When orthorhombic IrLaO3 [#62] is calculated with Boltzmann equation in r2SCAN, the share of the lattice thermal conductivity that is tunnelling between modes at 300 K by the Boltzmann equation in r2SCAN is 4.99 %, the ratio of the best direction's lattice thermal conductivity to the worst's at 300 K by the Boltzmann equation in r2SCAN is 1.25, the lattice thermal conductivity in its worst direction at 300 K by the Boltzmann equation in r2SCAN is 6.00 W/(m K), the mean width of the phonons, as a share of their frequency, at 300 K by the Boltzmann equation in r2SCAN is 2.26 % and the mean lattice thermal conductivity at 300 K by the Boltzmann equation in r2SCAN is 6.65 W/(m K).

When tetragonal InKTe2 [#140] is calculated with Boltzmann equation in r2SCAN+rVV10, the share of the lattice thermal conductivity that is tunnelling between modes at 300 K by the Boltzmann equation in r2SCAN is 3.36 %, the ratio of the best direction's lattice thermal conductivity to the worst's at 300 K by the Boltzmann equation in r2SCAN is 2.82, the lattice thermal conductivity in its worst direction at 300 K by the Boltzmann equation in r2SCAN is 1.10 W/(m K), the mean width of the phonons, as a share of their frequency, at 300 K by the Boltzmann equation in r2SCAN is 2.38 % and the mean lattice thermal conductivity in r2SCAN with dispersion forces at 300 K is 1.76 W/(m K).

When chalcopyrite ZnSiAs2 [#122] is calculated with Boltzmann equation in r2SCAN+rVV10, the share of the lattice thermal conductivity that is tunnelling between modes at 300 K by the Boltzmann equation in r2SCAN is 0.71 %, the ratio of the best direction's lattice thermal conductivity to the worst's at 300 K by the Boltzmann equation in r2SCAN is 1.12, the lattice thermal conductivity in its worst direction at 300 K by the Boltzmann equation in r2SCAN is 21.09 W/(m K), the mean width of the phonons, as a share of their frequency, in r2SCAN with dispersion forces at 300 K is 0.4 % and the mean lattice thermal conductivity at 300 K by the Boltzmann equation in r2SCAN is 22.75 W/(m K). In experiments on ZnSiAs2 (I-42d), the thermal conductivity is 14 W/(m K) (300 K).

We ran Boltzmann equation in r2SCAN+rVV10 on tetragonal AlCd2AgSe4 [#121] and found that its share of the lattice thermal conductivity that is tunnelling between modes at 300 K by the Boltzmann equation in r2SCAN is 6.31 %, its ratio of the lattice thermal conductivity in r2SCAN with dispersion forces at 300 K in the best direction to that in the worst is 1, its lattice thermal conductivity in r2SCAN with dispersion forces at 300 K in the worst direction is 1.61 W/(m K), its mean width of the phonons, as a share of their frequency, in r2SCAN with dispersion forces at 300 K is 3.8 % and its mean lattice thermal conductivity at 300 K by the Boltzmann equation in r2SCAN is 1.63 W/(m K).